Rb3YNp2S6 in C2/m, #12
functional: r2SCAN+rVV10
valence band effective density of states Nv at room temperature: 5.3e+19 cm⁻³
VB1–VB2 splitting in the spin channel of the VBM: 0.00 eV
energy distance to the opposite-spin VBM: 2.12 eV

C17H9Cl2NO3Zn in P-1, #2
functional: r2SCAN+rVV10
energy above hull (E_hull): 237 meV/atom
crystal binding energy relative to isolated atoms: 5.40 eV per atom
mass per unit volume: 1.91 g/cc

ZrCu2Si2 in I4/mmm
functional: r2SCAN
K0: 155 GPa

Pb3O4 in P42/mbc
functional: HSE06
E_f: -0.96 eV per atom
expt.: formation enthalpy -718.6 kJ/mol (298 K, Kubaschewski thermochemical tables)

wolframite-type ZnWO4, ε_[010] = -2%, uniaxial
functional: r2SCAN+SOC
atomic volume: 10.9 Å^3/atom
expt.: unstrained ZnWO4 (P2/c): volume 11.03 Å³/atom (diffraction)

Mg4InSn4 in I4/m
functional: r2SCAN
electronic DOS at the Fermi energy: 0.45 per eV per atom

Y2(CN2)3 in R-3c, P on N's site
functional: r2SCAN with HSE06 band edges
remark: further charges may be stable
(4+/2+) charge transition level above the VBM: 0.32 eV
(4+/2+) charge transition level below the CBM: 4.90 eV
(2+/+) charge transition level above the VBM: 1.13 eV
(2+/+) charge transition level below the CBM: 4.09 eV
(+/0) charge transition level above the VBM: 1.24 eV
(+/0) charge transition level below the CBM: 3.99 eV

CuAl(11-2) (C2/m)/NaBr(100) (Fm-3m) junction
functional: r2SCAN+rVV10
minimum distance across the interface d_min: 2.53 Å
interface dipole: 1.01 eV

Cu2GaAlS4 in I-42m, #121
functional: r2SCAN + SOC
intrinsic thermopower at 900 K: -479 uV/K

Ti2AlC MAX phase in P63/mmc
functional: optB86b-vdW
E_f: -0.76 eV per atom

As2O3F4 in C2/c
functional: diffusion Monte Carlo on cohesion (with LDA's fixed nodes)
cohesive energy E_coh from diffusion quantum Monte Carlo: 3.71 eV per atom

V8C7 in P4_332, #212, dilute Br dopant
functional: r2SCAN
solution energy of Br on the C site: 5.04 eV
heat of solution of bromine on the carbon sublattice at the solubility limit: 6.39 eV
relaxation volume of Br on the C site: 12.4 Å3

CaTl3 (311) in Pm-3m, #221, 7.2 Å thin film
functional: r2SCAN
mean nearest-neighbour distance: 3.211 Å
z_max − z_min of the slab's atomic positions: 5.739 Å
minimum nearest-neighbour distance: 3.179 Å

magnetite (Fe3O4) in Fd-3m, -3% uniaxial strain along [001]
functional: PBEsol
magnetic moment: 0.86 Bohr magnetons per atom
expt.: unstrained Fe3O4 (Fd-3m): saturation moment per atom 0.586 μB (approximate)

Ga2Al2GeO8 in C2/m, #12
functional: r2SCAN
effective hole mass along a direction tilted 13° from the normal to the a–b plane: 2.9 m_0
m*h,b: 4.2 m_0
mh at 13° to [100]: 11 m_0

ZrGeSe3S in Cmc2_1, #36
functional: r2SCAN+rVV10
calculated Eg^dir: 0.92 eV

NiRhP6 in C2/m, #12
functional: r2SCAN
principal EFG component Vzz at the Ni site: -2.22 ×10²¹ V/m²
nickel electric field gradient (EFG) asymmetry parameter: 0.80
absolute value of eQV_zz/h at the nickel nucleus: 8.71 MHz
highest ν_NQR(Ni): 4.79 MHz
principal EFG component Vzz at the Rh site: -2.29 ×10²¹ V/m²
rhodium electric field gradient (EFG) asymmetry parameter: 0.13

CdZnTe2(100) (P-4m2) [zincblende (110)]/FeSi(110) (P2_13) heterojunction
functional: r2SCAN+rVV10 with HSE06 band edges
valence band offset ΔEv (positive if lower in FeSi): -0.421 eV
conduction band offset ΔEc (positive if lower in FeSi): -0.347 eV

PSeBr in P2_1/c, #14
functional: r2SCAN+rVV10 shifted to the HSE06 gap
calculated absorption edge offset above Eg: 0.20 eV
energy at which direct absorption first reaches 10 per micrometre: 3.34 eV
linear absorption coefficient (direct transitions, 589 nm): 0.00 per μm
ideal solar conversion efficiency of a 0.5 micron thick PV cell without phonon-assisted absorption: 7.5 %

C12H8Cl2N2 in P2_1/c, #14
functional: r2SCAN+rVV10 shifted to the HSE06 gap
calculated absorption edge offset above Eg: 0.38 eV
energy at which direct absorption first reaches 10 per micrometre: 3.50 eV
linear absorption coefficient (direct transitions, 589 nm): 0.00 per μm

α-Li3CrF6
functional: r2SCAN+U and HSE06
remark: signs depend on the cell's orientation
piezoelectric modulus e15: 0.03 C/m²
piezoelectric modulus e24: -0.16 C/m²
piezoelectric modulus e31: -0.06 C/m²
piezoelectric modulus e32: -0.11 C/m²
piezoelectric modulus e33: -0.01 C/m²

Mn5SiB2 in I4/mcm, #140
functional: r2SCAN+DMFT at 600 K with a fixed double counting, paramagnetic
energy gap from paramagnetic DMFT: 0.0 eV
largest DMFT instantaneous local moment m_inst along the spin quantisation axis: 2.23 μ_B
DMFT local moment m_loc on long timescales: 1.28 μ_B
expt.: band gap 0 eV (metallic, no gap)

ScPtGa in P-6m2
functional: PET-MAD-S 1.6 (machine-learned potential)
E_f: -1.09 eV per atom

Cs2K2OCl2 in I4/mmm, #139
functional: HSE06
calculated bandgap: 2.53 eV

ScO2 (11-1) in C2/m, #12
functional: r2SCAN
surface energy: 1.02 J m⁻²

CdSnGeZnO4 in Pm, #6, +4.5% [010]/[001] shear strain
functional: optB86b-vdW
strain energy: 2.379 meV/atom
shear component of the stress tensor: 1.155 GPa

Cu3B7O13 in F-43c, #219
functional: r2SCAN+U
remark: the magnetic order is undecided
magnetic moment: 0.09 Bohr magnetons per atom

K6IBr5 in C2/m, #12
functional: r2SCAN+rVV10 shifted to the HSE06 gap
long-wavelength index of refraction: 1.63
ion-clamped dielectric constant: 2.67
n(589 nm): 1.66
birefringence Δn at long wavelengths: 0.000
double refraction for 589 nm light: 0.000
Abbe coefficient: 35

Ti4CoGe3 (101) in I4/mcm, #140, 11.0 Å thin film
functional: r2SCAN
work function Φ: 4.04 eV

SiC in P42/mnm
functional: r2SCAN
electronic contribution to the dielectric constant from r2SCAN: 6.40
expt.: SiC (3C, F-43m): electronic permittivity 6.52 (300 K)

Bi7WSb24S48 in Cm, #8
functional: HSE06
calculated bandgap: 0.91 eV

Ni4Pd4Cu5 in I4/m, #87
functional: r2SCAN
magnetic moment: 0.28 Bohr magnetons per atom